Computed values

HSE06 hybrid DFT predicts that Mg3Mn5O4(BO3)4 (P1) has a highest Mn on-site moment magnitude within atom-centered spheres of 4.12 μ_B.

HSE06 hybrid DFT predicts that the O self-interstitial in MoErO4Cl (C2/m) (remark: 4f levels left out) has a (+2/+1) defect level above the top of the valence band of 0.72 eV, a (+2/+1) defect level below the bottom of the conduction band of 3.04 eV, a (+1/0) defect level above the top of the valence band of 0.92 eV, a (+1/0) defect level below the bottom of the conduction band of 2.84 eV, a (0/−2) defect level above the top of the valence band of 2.01 eV and a (0/−2) defect level below the bottom of the conduction band of 1.75 eV.

r2SCAN meta-GGA gives a neutral Hf antisite on the Ta site (next to 4 Hf, 4 Si and 7 Ta) in Ta3HfSi2 (Fmm2) (supercell size: 36 atoms, reference: pure elements) an E_form of -0.24 eV.

r2SCANh gives Ru2Ta3O10 (P42/mnm) a cell volume per atom of 11.3 A^3/atom.

r2SCAN meta-GGA predicts that Cu4AuZn (P21/m) has a C_abs/V of a small sphere in water (400–700 nm) of 23 μm²/μm³ and a C_abs/V of a small sphere in water (700–1350 nm) of 2.0 μm²/μm³.

r2SCAN meta-GGA predicts that Mo7Hf (Im-3m) has a heat of formation of -0.03 eV/atom.

PET-MAD-S 1.6 (machine-learned potential) gives SrB6 (Pm-3m) a VRH shear modulus G of 106.3 GPa, an isotropic Young's modulus in the Voigt–Reuss–Hill (VRH) scheme of 251.5 GPa, an elastic tensor component C11 of 354.5 GPa, an elastic tensor component C12 of 20.81 GPa, an elastic tensor component C44 of 77.99 GPa and a Hill-averaged Poisson ratio of 0.183.

r2SCAN shifted to the HSE06 gap predicts that aluminogermanate sodalite Al3Na4Ge3O12Br has a threshold energy for direct absorption of 10 per micrometer of 6.65 eV, an α_dir(589 nm) of 0.00 per μm and a maximum theoretical PV efficiency for a 0.5-micrometer-thick absorber (direct absorption only) of 0.0 %.

HSE06+D3 gives NBrCl (P-1) a cell length a of 4.142 Å, a unit-cell edge length b of 6.671 Å, a cell length c of 7.159 Å, a crystallographic density Dx of 2.399 g/cm^3, an average nearest-neighbor distance ⟨dNN⟩ of 1.948 Å and a shortest Cl–neighbor distance in the first coordination shell of 2.371 Å.

MACE-MPA-0 (machine-learned potential) predicts that Au2Cr (Pnma) (remark: not the ground state) has a cell volume per atom of 17.3 A^3/atom.

r2SCAN+rVV10 predicts that monolayer phosphorene on Td-MoTe2 has an unrelaxed work of separation W_sep of 0.298 J/m2, a sheet-to-surface distance of 3.414 Å, a WF of the contact of 4.748 eV and a change in vacuum level upon adsorption of the 2D material of 0.127 eV.

r2SCAN + spin-orbit coupling gives hole carriers in InBiTe (Pnma) (remark: The undoped crystal's own electrons and holes change the coefficient by 10 μV/K or more up to 10¹⁹ per cm³ at 600 K and up to 10²⁰ at 900 K, and the second set's often at heavier doping and lower temperature too. Those values, of which some even have their sign reversed, hang on the gap, and on giving electrons and holes the same relaxation time. r2SCAN usually makes a gap too narrow. HSE06 gives these bands a gap of 0.37 eV) a Seebeck coefficient (1e+18 cm⁻³ doping, 900 K) of -93 μV/K, a Seebeck coefficient (1e+20 cm⁻³ doping, 900 K) of 203 μV/K and a Seebeck coefficient (1e+21 cm⁻³ doping, 900 K) of 68 μV/K.

r2SCAN+SOC predicts that a P-for-As substitution (site 5 of 7) in Ga6InAs7 (Cm) (1 out of 21) (remark: doubtful: it includes the strain energy of another functional's geometry) has a substitution energy E_sub of -0.05 eV.

r2SCAN meta-GGA predicts that NiPt (Pmmm) has a magnetic moment per atom of 0.61 μB per atom. As measured, Ni0.5Pt0.5 (alloy, Fm-3m) has a saturation moment per atom of 0.22 μB (average moment per atom).

r2SCAN meta-GGA predicts that Nb4Pt5Sn5 (I-4) has a basal-plane hole effective mass of 7.0 mₑ and a m*h,∥c of 0.81 mₑ.

r2SCAN+rVV10 predicts that amorphous Si60K21Ca19 oxide (remark: a learned potential made the glass) has a dens. of 2.436 g/cm^3, a Young's modulus (Y) of 53.734 GPa, an average cation coordination number of 4.966, an average bond length of 2.161 Å and an energy of formation of -2.969 eV/atom.